First-principles data

Within r2SCAN+rVV10, ZrSe3 (space group P21/m, No. 11) is found to have a computed smallest direct band-gap energy E_g,dir of 0.90 eV.
ErPdGa2 (space group Cmcm, No. 63) was studied in r2SCAN meta-GGA, where its bulk modulus B_0 equals 112 GPa.
Within r2SCAN meta-GGA, HgHfF6 (space group R-3) is found to have a conduction-band effective mass parallel to the ab plane of 0.82 mₑ and an electron effective mass along c of 0.72 mₑ.
V4Cr2C3S3 (space group C2/c, No. 15) was studied in r2SCAN meta-GGA, where its EFG V_zz (Cr) equals 0.39 ×10²¹ V/m², its asymmetry parameter of the electric field gradient at Cr equals 0.35, its abs(C_Q) for Cr equals 1.40 MHz and its highest pure quadrupole resonance frequency of chromium equals 0.716 MHz.
Ni3RhPt4 (space group I4/mmm, No. 139) was studied in r2SCAN meta-GGA, where its formation energy equals -0.1 eV per atom.
Within r2SCAN meta-GGA, Ba2CePtO6 (space group Fm-3m, No. 225) is found to have a per-atom electron population of the occupied Ba(5p) states of 5.9, an occupied Ba 5p band center relative to the valence band maximum of -11.65 eV, a per-atom electron population of the occupied Ce(5d) states of 1.7, an occupied Ce 5d band center relative to the valence band maximum of -3.58 eV, a per-atom electron population of the occupied Ce(4f) states of 1.0 and an occupied Ce 4f band center relative to the valence band maximum of -2.05 eV.
Within r2SCAN meta-GGA, Li2ScAsSe4 (space group P2/m, No. 10) is found to have an n-type DOS effective mass of 0.40 mₑ, a N_C (300 K) of 6.3e+18 cm⁻³, a splitting between the lowest and second-lowest conduction bands of 0.41 eV, a hole mass of 0.31 mₑ, an effective hole mass for density of states calculations of 0.39 mₑ and a valence band effective density of states N_v at 300 K of 6.2e+18 cm⁻³.
TbCrMo5S8 (space group P1, No. 1) was studied in r2SCAN meta-GGA, where its bulk modulus B_0 equals 72 GPa.
YCo3B2 (space group P6/mmm, No. 191) was studied in r2SCAN meta-GGA, where its shear elastic modulus equals 139 GPa, its Young's modulus equals 340 GPa, its Poisson ratio (ν) equals 0.23, its mass per unit volume equals 7.40 g cm⁻³, its bulk modulus equals 206 GPa and its universal anisotropic index equals 0.09.
SrCa3IrO6 (space group C2, No. 5) was studied in r2SCAN meta-GGA, where its bulk modulus B_0 equals 116 GPa.
Within r2SCAN + SOC, electrons in BaYCuTe3 (space group Cmcm) (remark: The undoped crystal's own electrons and holes change the coefficient by 10 μV/K or more up to 10¹⁸ per cm³ at 600 K and up to 10¹⁹ at 900 K, and the second set's often at heavier doping and lower temperature too. Those values hang on the gap, and on giving electrons and holes the same relaxation time. r2SCAN usually makes a gap too narrow. HSE06 gives these bands a gap of 0.90 eV) is found to have a maximum power factor divided by relaxation time at 300 K of 3.6 ×10¹⁰ W/(m K² s), a maximum power factor divided by relaxation time at 600 K of 9.7 ×10¹⁰ W/(m K² s) and a maximum power factor divided by relaxation time at 900 K of 17 ×10¹⁰ W/(m K² s).
Mg_In at the TiN(001)/InP(001) interface (1.43×10¹⁴ per cm²) was studied in r2SCAN meta-GGA (remark: a nearly equal site gives another shift; a lone dopant may differ; an idealized interface; this method failed its lab check on Si and Ge), where its energy for In-site substitution in the InP interior with respect to the main interfacial site equals 0.63 eV, its relative energy (In-site substitution in the 6th InP atomic layer vs. main interfacial site) equals 0.42 eV, its site energy w.r.t. the main interface site (substituting for In, 4th InP atomic layer) equals 0.10 eV and its ΔE (substituting for In in InP atomic layer 2, relative to the main interface site) equals 0.00 eV.
Mg3Ir2RhIn3 (space group P-62m) was studied in TM, where its density of states within about 0.4 eV of the Fermi energy equals 0.411 states/eV per atom.
Within r2SCAN meta-GGA, Mg14MnZn (space group P-6m2, No. 187) is found to have a formation energy of 0.0 eV per atom.
the (0 1 0) Y2AgSe surface (space group Cmcm, No. 63) was studied in the study of adsorption in BEEF-vdW (on RPBE's structures), where its BEEF-vdW uncertainty in the adsorption energy of CO equals 0.17 eV.
NiCuIn4 (space group I4/mcm, No. 140) was studied in r2SCAN meta-GGA, where its ρλ along the worst axis equals 12.1 ×10⁻¹⁶ Ω m².
Within r2SCAN with HSE06 band edges, Zr_Cu in CuInZrSe3 (space group Cmcm, No. 63) (in the growth that favours it most) (remark: further charges may be stable) is found to have an E_form at the VBM (q = +3) of 0.13 eV, an E_form at the VBM (q = +2) of 0.69 eV, an E_form at the VBM (q = +1) of 1.36 eV and an E_form at the VBM (q = 0) of 2.15 eV.
Recoil-free γ-ray resonance absorption by antimony-121 in Pb6Sb6S17 (space group P21212, No. 18) was studied in r2SCAN meta-GGA, where its average isomer shift relative to InSb equals -5.28 mm/s.
Within r2SCAN+rVV10, ordered Sr3BiSb0.5P0.5 (space group P21/c, No. 14) is found to have an elastic modulus c46 of -1.4 GPa.
As measured, CdP2 (P43212) has a highest zone-centre phonon of 465.7 cm⁻¹ (single crystal, infrared reflectance). CdP2 (space group I4122, No. 98) was studied in PET-OMAD-S (machine-learned potential) (remark: without LO-TO splitting), where its highest phonon wavenumber at q = 0 (without LO–TO splitting) equals 447 cm⁻¹.
Within RPA+ on r2SCAN's orbitals, interstitial N diffusion in GaP (charge state -1) is found to have a migration energy for three-dimensional diffusion of 1.95 eV.
Within r2SCAN meta-GGA, Ba2InSn3 (space group Cm, No. 8) is found to have a shortest In–Sn bond length of 2.89 angstrom, a d_NN(Sn–Sn) of 2.92 angstrom, a shortest Ba–In bond length of 3.52 angstrom and a shortest Ba–Sn bond length of 3.53 angstrom.
HfPt2Zn3 (space group P6/mmm, No. 191) was studied in r2SCAN meta-GGA, where its 5d-projected local density of states at the Fermi level per eV per hafnium atom equals 1.30, its 5d-projected local density of states at the Fermi level per eV per platinum atom equals 0.22 and its 3d-projected local density of states at the Fermi level per eV per zinc atom equals 0.017.
amorphous 67Al2O3-33La2O3 (mol%) was studied in r2SCAN+rVV10 (remark: a learned potential made the glass; this method failed its lab check; its conductivities tend to be low), where its Allen–Feldman thermal conductivity κ_AF at T = 100 K equals 0.411 W m⁻¹ K⁻¹, its Allen–Feldman thermal conductivity κ_AF at T = 150 K equals 0.590 W m⁻¹ K⁻¹, its Allen–Feldman thermal conductivity κ_AF at T = 200 K equals 0.723 W m⁻¹ K⁻¹, its Allen–Feldman thermal conductivity κ_AF at T = 250 K equals 0.818 W m⁻¹ K⁻¹, its Allen–Feldman thermal conductivity κ_AF at T = 400 K equals 0.977 W m⁻¹ K⁻¹ and its Allen–Feldman thermal conductivity κ_AF at T = 500 K equals 1.03 W m⁻¹ K⁻¹.